Simulation summary

r2SCAN+U run on Ni3Sn2V(PO4)6 (space group R3) finished: E_above_hull = 107 meV/atom, ρ_calc = 3.97 g/cc, formation energy per atom including spin-orbit coupling = -2.125 eV atom⁻¹
r2SCAN+rVV10 run on monoclinic Cs1 F1 Se2 Zr1 (space group P21/m, monoclinic) finished: E_above_hull = 0.0 meV/atom, atomisation energy per atom = 4.87 eV atom⁻¹, ρ_calc = 4.72 g/cc
r2SCAN+rVV10 run on monoclinic Cr2 Ge1 Se6 Tl2 (space group C2/m, monoclinic) finished: E_above_hull = 36 meV/atom, atomisation energy per atom = 3.54 eV atom⁻¹, ρ_calc = 6.46 g/cc, formation energy per atom including spin-orbit coupling = -0.565 eV atom⁻¹
r2SCAN+rVV10 run on triclinic C13H17ClN2O3S (space group P-1, triclinic) finished: E_above_hull = 218 meV/atom, atomisation energy per atom = 4.63 eV atom⁻¹, ρ_calc = 1.56 g/cc
r2SCAN+rVV10 run on monoclinic Cl2 S2 Zr1 (space group C2/m, monoclinic) finished: E_above_hull = 0.0 meV/atom, atomisation energy per atom = 4.62 eV atom⁻¹, ρ_calc = 3.22 g/cc
r2SCAN+rVV10 run on orthorhombic Ag8 Ge1 Te6 (space group Pmn21, orthorhombic) finished: E_above_hull = 7 meV/atom, atomisation energy per atom = 3.03 eV atom⁻¹, ρ_calc = 7.27 g/cc, formation energy per atom including spin-orbit coupling = -0.061 eV atom⁻¹; vs experiment: Ag8 Ge1 Te6 (F-43m): formation enthalpy -217.5 kJ/mol (EMF with solid Ag+ electrolyte); Ag8 Ge1 Te6 (γ, cubic, F-43m): density 7.22 g/cm³ (experimental, not X-ray)
r2SCAN+rVV10 run on monoclinic Ba2 Pu1 S6 U1 (space group P21/c, monoclinic) finished: E_above_hull = 0.0 meV/atom, atomisation energy per atom = 5.41 eV atom⁻¹, ρ_calc = 5.68 g/cc, formation energy per atom including spin-orbit coupling = -2.152 eV atom⁻¹
r2SCAN+rVV10 run on monoclinic C4 F12 O5 Sb2 (space group C2/c, monoclinic) finished: E_above_hull = 175 meV/atom, atomisation energy per atom = 4.48 eV atom⁻¹, ρ_calc = 3.21 g/cc, formation energy per atom including spin-orbit coupling = -1.812 eV atom⁻¹
r2SCAN+rVV10 run on BiSbTeSe2 (space group R3m) finished: E_above_hull = 0.0 meV/atom, atomisation energy per atom = 2.97 eV atom⁻¹, ρ_calc = 6.83 g/cc, formation energy per atom including spin-orbit coupling = -0.265 eV atom⁻¹
r2SCAN run on tetragonal K2 O12 P4 Yb1 (space group I-4, tetragonal) finished: E_above_hull = 31 meV/atom, atomisation energy per atom = 5.27 eV atom⁻¹, ρ_calc = 3.51 g/cc, formation energy per atom including spin-orbit coupling = -2.560 eV atom⁻¹
r2SCAN+rVV10 run on Hg2BrF2 (space group P-1) finished: E_above_hull = 20 meV/atom, atomisation energy per atom = 2.14 eV atom⁻¹, ρ_calc = 8.52 g/cc, formation energy per atom including spin-orbit coupling = -1.176 eV atom⁻¹
r2SCAN+rVV10 run on SOF2 (space group P21/c) finished: E_above_hull = 0.0 meV/atom, atomisation energy per atom = 3.58 eV atom⁻¹, ρ_calc = 2.40 g/cc
r2SCAN+rVV10 run on BaYAuSe3 (space group P21/m) finished: E_above_hull = 32 meV/atom, atomisation energy per atom = 4.82 eV atom⁻¹, ρ_calc = 6.70 g/cc, formation energy per atom including spin-orbit coupling = -1.732 eV atom⁻¹
r2SCAN run on cubic Cl8 Na6 Pd1 (space group Fm-3m, cubic) finished: E_above_hull = 15 meV/atom, atomisation energy per atom = 3.19 eV atom⁻¹, ρ_calc = 2.53 g/cc
r2SCAN run on orthorhombic Cd1 K2 O2 (space group Pbcn, orthorhombic) finished: E_above_hull = 0.0 meV/atom, atomisation energy per atom = 2.99 eV atom⁻¹, ρ_calc = 3.88 g/cc
r2SCAN+rVV10 run on monoclinic Cl8 In2 Zn3 (space group C2/m, monoclinic) finished: E_above_hull = 57 meV/atom, atomisation energy per atom = 2.84 eV atom⁻¹, ρ_calc = 3.27 g/cc